Pt5Ga3 in Pbam, -3% uniaxial strain along [001], other dimensions held
functional: r²SCAN
computed VBM–CBM gap: 0.00 eV

Cr3Si-type V3Ge, uniaxially strained by -0.5% along [001]
functional: HSE
computed VBM–CBM gap: 0.00 eV
measured: unstrained V3Ge (Pm-3n): band gap 0 eV (a metal, no gap)

barium iron lead fluoride (Ba2FePbF6) in P4/mmm
functional: HSE
computed VBM–CBM gap: 0.00 eV

cubic perovskite BTO
functional: r²SCAN
computed VBM–CBM gap: 2.19 eV
measured: band gap 3.41 eV (thermal gap from high-temperature equilibrium conductivity (above 600 C), conductivity minimum vs PO2)

BaBiSbO6 in P312
functional: HSE
computed VBM–CBM gap: 3.33 eV

intermetallic SrCa2Pd6Pt3 in R-3m
functional: r²SCAN
computed VBM–CBM gap: 0.00 eV

AcAgOSe in P4/nmm
functional: HSE
computed VBM–CBM gap: 1.95 eV

BaSeBr in Immm, on the lattice of BaSeI
functional: PBE0
computed VBM–CBM gap: 3.72 eV

wurtzite cadmium sulphide, [1-100] axis strained by -1.5%, remaining dimensions unchanged
functional: LDA
computed VBM–CBM gap: 0.84 eV
measured: unstrained CdS (hexagonal, P63mc): band gap 2.42 eV

K2CoSiO4 in Pca21
functional: HSE
computed VBM–CBM gap: 4.42 eV

barium gold oxide (BaAu2O2) in I41/amd
functional: r²SCAN
computed VBM–CBM gap: 1.97 eV

sodium silver tantalum nitride (NaAgTa2N4) in C2, ordered variant in C2
functional: HSE
computed VBM–CBM gap: 2.79 eV

titanium gallium carbide (Ti2GaC) in R3m, [1-100] axis strained by +2%, remaining dimensions unchanged
functional: r²SCAN+SOC
computed VBM–CBM gap: 0.00 eV

strontium arsenide (SrAs) in P-62m
functional: r²SCAN+rVV10
computed VBM–CBM gap: 0.31 eV

radium strontium yttrium oxide (RaSr2Y6O12) in P-6
functional: r²SCAN
computed VBM–CBM gap: 3.61 eV

C4H6PtS6 in P21/c
functional: HSE
computed VBM–CBM gap: 1.89 eV

thallium lanthanum yttrium sulfide (Tl4La3YS8) in R-3m
functional: HSE
computed VBM–CBM gap: 2.35 eV

ZrMo2SiC4 in P3m1, under biaxial strain of -0.5% in the (10-10) plane
functional: GGA-PBEsol
computed VBM–CBM gap: 0.00 eV

Hf2ZrCN2 in P3m1, uniaxially strained by +1.5% along [11-20]
functional: HSE12s
computed VBM–CBM gap: 0.00 eV

cesium rubidium copper hydride (CsRbCu2H4) in F-43m
functional: GGA-PBEsol
computed VBM–CBM gap: 2.01 eV

intermetallic Sc4IrCo2 in R-3m, (10-11) surface plane, film thickness 11.2 Å
functional: HSE
computed VBM–CBM gap: 0.00 eV

vanadium tungsten nitride (VWN3) in P21212
functional: r²SCAN
computed VBM–CBM gap: 0.00 eV

Bi6S2Se2Te5 in C2/m
functional: HSE06+D3(BJ)
computed VBM–CBM gap: 0.94 eV

Sc2MnTeO8 in Cmmm, antiferromagnetic order between adjacent (010) planes
functional: HSE
computed VBM–CBM gap: 2.22 eV